rhombohedral CrWF6 (R-3) was studied in r2SCAN+U and HSE06, where its clamped-ion dielectric permittivity ε(∞) equals 2.77, its ionic dielectric constant equals 2.20, its optical refractive index equals 1.66, its birefringence equals 0.041, its sub-gap reflectivity R equals 0.062 and its αe equals 9.14 Å³ per formula unit.
A random solid solution of Y1.5Ca0.5Ru2O7 (Fd-3m) was studied in DFT-r2SCAN, where its site-averaged size of the atomic-sphere spin moment on ruthenium equals 1.23 μB.
Within r2SCAN+rVV10, the (01-12) surface of rhombohedral Na2Sn(OH)6 (R-3) (H-terminated, with O and Na beneath, from the bulk band edges) is found to have a surface electron affinity (EA) of 1.92 eV.
C40 VSi2 was studied in DFT-HSE06, where its cell volume per atom equals 12.4 Å³/atom. Experimentally, it has a volume of 12.82 Å³/atom (diffraction).
The (Ga_{As} + O_{As}) complex in GaAs was studied in DFT-HSE06, where its association energy for p-type limit, EF = Ev (positive = bound) equals 0.28 eV, its association energy for EF = Ev + Eg/2 (positive = bound) equals 0.81 eV and its association energy for neutral defects (positive = bound) equals 1.23 eV.
tetragonal SrRhSn (P4/nmm) was studied in r2SCAN+rVV10, where its unscreened intraband plasma energy equals 3.37 eV, its minimum unscreened plasma energy over polarizations equals 3.07 eV, its lowest bulk plasmon energy equals 11.83 eV, its plasmonic FOM (−Re ε/Im ε) at 633 nm equals 0.28, its opaque-surface solar absorptance α_sol equals 50 % and its light transmittance τv of a 10 nm layer equals 36 %.
orthorhombic Ir5Ga3 (Cmmm) was studied in DFT-r2SCAN, where its g(EF) equals 0.58 per eV per atom.
orthorhombic AuF (Pnma) (at 600 kelvin) was studied in r2SCAN+rVV10, where its cubic-to-harmonic force ratio in percent at classical thermal displacements equals 26, its four-phonon percentage of the total scattering rate of heat-carrying phonons equals 27 and its percentage of lattice thermal conductivity from wave-like tunnelling equals 5.
Within DFT-r2SCAN, tetragonal Sc2Rh (I4/mcm) is found to have an EFG Vzz (Sc) of -4.22 ×10²¹ V/m², an EFG asymmetry (Sc) of 0.93, a Sc quadrupolar coupling constant CQ (absolute value) of 22.5 MHz, a highest Sc NQR frequency of 4.36 MHz, an EFG Vzz (Rh) of -13.5 ×10²¹ V/m² and an EFG asymmetry (Rh) of 0.00.
Within r2SCAN+rVV10, orthorhombic CaGa4Se7 (Pmn2_1) is found to have a B0 of 24 GPa.
rhombohedral In3GaTe2Se2 (R3m) ([1-100], [11-20] shear strain component = +1.5%) was studied in rVV10, where its lowest ω_opt(Γ) (< 0 if imaginary) equals 18.40 cm-1.
Within AM05, rhombohedral Sc6WO12 (R-3) (uniaxial [1-100] strain of -1%) is found to have a computed minimum direct band gap of 3.355 eV.